DFT results

formula, space group, case, measured, method, remark, result
Na2PoO2(OH)4, C2/c, -, -, r²SCAN+rVV10, -, energy above the ground-state hull 15 meV per atom; cohesive energy E_c 3.61 eV atom⁻¹; mass density 4.28 g/cc; energy of formation including the spin-orbit interaction -1.161 eV atom⁻¹
tetragonal rubidium hexabromotellurate, I4/m, -, -, r²SCAN+rVV10 and r²SCAN, -, band center of the strongest IR absorption 192 1/cm; infrared intensity I_IR of the strongest IR-active phonon 616 km/mol; sum of IR intensities 1051 km/mol; highest polar longitudinal optical phonon frequency 224 1/cm
cerium uranium sulfide (Ce4US10), I4/m, -, -, r2SCAN meta-GGA, -, magnetisation μ_0M 0.066 T
rubidium calcium oxide (Rb10Ca2O7), C2, -, -, r2SCAN meta-GGA, -, calculated direct band gap 1.64 eV
Zr3RuCu2, P4/mmm, -, -, r2SCAN meta-GGA, -, partial DOS of Zr 4d states at E_F per eV and Zr atom 0.80; partial DOS of Ru 4d states at E_F per eV and Ru atom 0.34; partial DOS of Cu 3d states at E_F per eV and Cu atom 0.14
rubidium hydroxide, P21/m, -, -, r2SCAN meta-GGA, -, mean Bader basin volume V_Bader of Rb 26.7 Å^3; mean Bader basin volume V_Bader of O 20.2 Å^3; mean Bader basin volume V_Bader of H 3.4 Å^3
RuPtGa2, P4/mmm, "neutral Ru-on-Ga antisite, 32-atom cell", -, r2SCAN meta-GGA, "doubtful: the average over energy may be far from the value at the Fermi level itself, and can even change the other way", electronic density of states near the Fermi level (within about 0.4 eV) 0.403 states/eV per atom
MoWCo4Ni2 intermetallic, Cmmm, -1.2% biaxial strain parallel to (010), -, HSE06 hybrid DFT, -, atomic volume 11.1 Å³/atom
Sc2GeBr2, R-3m, at 300 kelvin, -, r²SCAN+rVV10, -, median group velocity of heat-carrying phonons along the direction of highest thermal conductivity 1.9 km/s; median lifetime of heat-carrying phonons along the direction of highest thermal conductivity 14 ps
magnesium rhodium boride (MgRh3B), Pm-3m, -, -, MACE-MPA-0 (machine-learned potential), -, lowest ω_opt(Γ) (< 0 if imaginary) 110.8 1/cm
calcium barium titanium oxide (CaBaTi2O6), P4mm, -, -, r²SCAN+rVV10, -, atomic volume 12.1 Å³/atom
thallium(I) telluride, P-3m1, +4.5% biaxial strain parallel to (0001), "unstrained Tl2Te (C2/c): volume = 32.68 Å³/atom (293 K, diffraction)", DFT (PBEsol), doubtful: it relaxed to a cell whose proportions differ from the given one's by over 8%, atomic volume 34.3 Å³/atom